DFT-PBEsol predicts that Al9 Ta2 W1 in Fmmm, orthorhombic has a resistivity ρ at 300 K of 46.0 μΩ cm.
DFT-PBEsol gives Co5 Fe1 Ga4 in P4/mmm, tetragonal a resistivity ρ at 300 K of 13.0 μΩ cm.
DFT (r2SCAN) gives PrAl2Si2 in P-3m1 a resistivity ρ at 300 K of 18.0 μΩ cm.
DFT-PBEsol predicts that rutile RuO2 has a resistivity ρ at 300 K of 39.1 μΩ cm. Measurements on RuO2 (P42/mnm) find a resistivity of 35.2 μΩ cm (295 K).